Calculated properties

hexagonal zinc sulfide, -3% biaxial strain in the (0001) plane by GGA-PBEsol -> calculated energy gap 2.1 eV; vs experiment: unstrained ZnS (2H, P63mc): band gap = 3.91 eV (2 K, gap at Gamma)
MgCoGe (#129) by r2SCAN+rVV10 (remark: the magnetic order is undecided) -> magnetization M 0.0 Bohr magnetons per atom
TlCl (Fm-3m) by GW (G0W0 from LDA) -> calculated min. direct gap 3.951 eV; vs experiment: TlCl (CsCl structure, Pm-3m): smallest direct gap = 3.41 eV (4.2 K, X6+ to X6-)
LiZnSi (#216) by r²SCAN -> magnetization M 0.0 Bohr magnetons per atom
UGeSe (#129) by r²SCAN -> crystal density 9.40 g/cm^3, cohesive energy E$_c$ 5.02 eV atom⁻¹, D(E$_F$) 0.939 per eV per atom; vs experiment: density = 9.86 g/cm³ (tetragonal, calculated from X-ray lattice parameters)
WMoN$_2$ (#156), (11-20)-oriented surface, 8.7 Å film by PW91 -> vacuum work function 4.2 eV
copper aluminum disulfide (#160) by r²SCAN -> compression modulus 99 GPa; vs experiment: CuAlS2 (I-42d): bulk modulus = 99 GPa (300 K, X-ray diffraction under pressure)
wurtzite beryllium sulfide by r²SCAN -> hydrostatic piezoelectric coefficient d$_h$ 0.4 pC/N, lowest eigenvalue of the piezoelectric strain tensor d$_{3jk}$ (field along polar axis 3) -0.6 pC/N, max. piezoelectric shear coefficient d$_{shear}$ 2.0 pC/N, largest squared coupling factor of the thickness-shear mode 0.4 %
Cu3Au-type Pt$_3$Sn, +1% biaxial strain in the (001) plane by GGA-PBEsol -> ρ$_{0λ}$ within the basal plane 37.66 10⁻¹⁶ Ω m², c-axis resistivity–mean free path product 26.72 10⁻¹⁶ Ω m², elastic strain energy 2.481 meV atom⁻¹, average in-plane stress (tensile positive) 2.350 GPa
wurtzite magnesium selenide by PET-OMAD-S (machine-learned potential) -> relative energy (rocksalt phase = 0) 47.00 meV atom⁻¹
ThVO4 (I41/amd), element: Li by r²SCAN -> maximum lattice strain upon complete lithium intercalation 2.3 %, mean potential for lithium intercalation 1.17 V, interstitial lithium storage capacity 76 mAh/g
LiAgCl$_2$ (#123) by GGA-PBEsol -> compression modulus 47 GPa
HfTiSi$_2$O$_8$ (#119), on the lattice of HfZrSi2O8 by GGA-PBE -> static dielectric constant ε$_0$ 26
ZrMoN2 (R-3m) by PET-MAD-S 1.6 (machine-learned potential) -> lowest zone-centre optic mode frequency (negative when imaginary) -128.1 cm-1
rocksalt strontium sulfide by r²SCAN -> calculated min. direct gap 3.376 eV; vs experiment: smallest direct gap = 4.83 eV (NaCl structure, 2 K, at X)
delafossite copper scandium oxide (#166) by LDA -> compression modulus 163 GPa
face-centered cubic palladium, +1.5% biaxial strain in the (001) plane by GGA-PBEsol -> ab-plane electron-phonon resistivity at room temperature 8.300 μΩ·cm, ρ$_{ph}$(300 K) along c 8.745 μΩ·cm, e-ph coupling constant 0.358, electron mean free path at room temperature 7.291 nm; vs experiment: unstrained Pd (Fm-3m): resistivity = 11 μΩ cm (293 K); unstrained Pd (fcc, Fm-3m): resistivity = 10.5 μΩ cm (295 K)
lead indium niobate (#44) by DD-r2SCANH with spin-orbit coupling -> smallest vertical gap relative to the band gap E$_g$, both from DD-r2SCANH 0.25 eV
Sr$_2$MnMoO$_6$ (#14) by r2SCAN+U+rVV10 -> cell volume per atom 13 A^3/atom; vs experiment: volume = 12.81 Å³/atom (diffraction)
MgRh$_3$H (#221) by r²SCAN -> E$_{form}$ -0.2 eV atom⁻¹
WTeO$_5$ (#13) by r2SCAN+rVV10 -> calculated energy gap 2.3 eV
MgBe$_2$As$_2$ (#164) by r²SCAN -> crystal density 4.02 g/cm^3, energy relative to the most stable decomposition products -62 meV atom⁻¹, cohesive energy E$_c$ 3.45 eV atom⁻¹
CaPtBi (#62) by r2SCAN+rVV10, from the optical spectrum -> plasma frequency of the conduction electrons 3.45 eV
Li6AlCrO4F4 (R3m) by r2SCAN+U -> crystal density 3.31 g/cm^3, energy relative to the most stable decomposition products 5 meV atom⁻¹